Crystal; Space group; System; experiment; Method; Remark; Result
Pd3InH; Pm-3m; -; -; r2SCAN meta-GGA; -; phonon-limited resistivity at 300 K along the best direction in r2SCAN 14.34 μΩ cm
NaSrSb; Pnma; -; -; HSE06 hybrid DFT; -; theoretical least direct gap 1.75 eV
LiSnP; P4/nmm; -; -; GGA-PBEsol; -; density of states within about 0.2 eV of the Fermi level 0.423 states/eV per atom
Co₅Ga₃; Cmmm, No. 65; -; -; r2SCAN meta-GGA; -; "largest atomic moment 2.21 μB; magnetisation 0.76 T; size of the spin polarisation at Fermi level 43 %; lead of parallel spins over the best other order 39 meV per magnetic atom"
baddeleyite-type niobium oxynitride; P2₁/c, No. 14; -; -; an optimally tuned hybrid (PBE-based, with a spin-orbit correction); -; theoretical excess of the least direct gap over the band gap, by the optimally tuned hybrid 0.11 eV
LuScPt₂In; Imm2, No. 44; -; -; r2SCAN meta-GGA; -; "density 11.95 g/cm³; energy above competing phases 96 meV/atom; cohesive energy 5.51 eV/atom; states at Fermi level 0.45 per eV per atom"
cubic perovskite potassium magnesium fluoride; -; neutral missing fluorine atom (VF), supercell size: 40 atoms; -; GGA-PBE; -; "net spin moment of the cell 1 μB; largest spin moment on one atom 0.020 μB"
δ-AuSn; P6₃/mmc, No. 194; -; volume 22.35 Å³/atom (diffraction); GGA-PBE; -; volume 24.1 Å³/atom
SrLuCuTe3; Cmcm; -; -; r2SCAN meta-GGA; -; "density 6.72 g/cm³; energy above competing phases -10 meV/atom; cohesive energy 4.16 eV/atom"
BeZnS2; R3m; +1.5% uniaxial strain along [0001]; -; GLLB-SC; -; theoretical band gap 4.55 eV
aluminium fluoride (AlF₃); I4/mcm, No. 140; -; AlF3 (R-3c): formation enthalpy -361 kcal/mol (298 K); r2SCAN meta-GGA; -; energy of formation -3.86 eV/atom
CsZnAlSe3; C2221; -; -; r2SCAN meta-GGA; -; energy of formation -1.14 eV/atom
SbFeO₂F₂; C2/c, No. 15; +2% biaxial strain in (100), no Poisson relaxation; -; r2SCAN meta-GGA; -; "largest spin moment on one atom 4.165 μB; energy relative to the unstrained cell 4.332 meV/atom; mean in-plane stress, positive in tension 3.080 GPa"
rock salt titanium carbide; Fm-3m, No. 225; (001) plane strained biaxially by +0.8%; unstrained TiC (Fm-3m): volume 10.13 Å³/atom (diffraction); GGA-PBEsol; -; volume 10.0 Å³/atom
NaGd₂AsS₂; P-3m1, No. 164; -; -; GGA-PBE; -; "largest atomic moment 6.89 μB; magnetisation 0.00 T; lead of parallel spins over the best other order -8 meV per magnetic atom"
W₃Ni; Pm-3m, No. 221; -; -; GGA-PBEsol; -; energy of formation 0.17 eV/atom
Sn3Se2Br2; R-3m; -; -; r²SCAN+rVV10; -; volume 29.7 Å³/atom
TaWMo₂; Fm-3m, No. 225; -; -; GGA-PBEsol; doubtful; phonon-limited resistivity at 300 K 4.7 μΩ cm
Sr₈Ni; I-4m2, No. 119; -; -; r2SCAN meta-GGA; -; "density 2.77 g/cm³; cohesive energy 2.07 eV/atom; states at Fermi level 0.63 per eV per atom"
Cu2InGaSe4; I-4; +1.5% biaxial strain in the (100) plane; -; MS2; doubtful: the gap is so narrow that the bands may be crossed or inverted; theoretical smallest direct gap 0.066 eV
BaBiO2I; I4mm; -; -; r²SCAN+rVV10; -; energy of formation -1.97 eV/atom
Ba2AlSbO6; Fm-3m; -; -; HSE06 hybrid DFT; -; theoretical least direct gap 3.27 eV
YAgO₂; R-3m, No. 166; -; -; r2SCAN meta-GGA; -; volume 16.5 Å³/atom
K3La3Te2S4; R-3m; -; -; r²SCAN+rVV10; -; net moment 0.00 μB/atom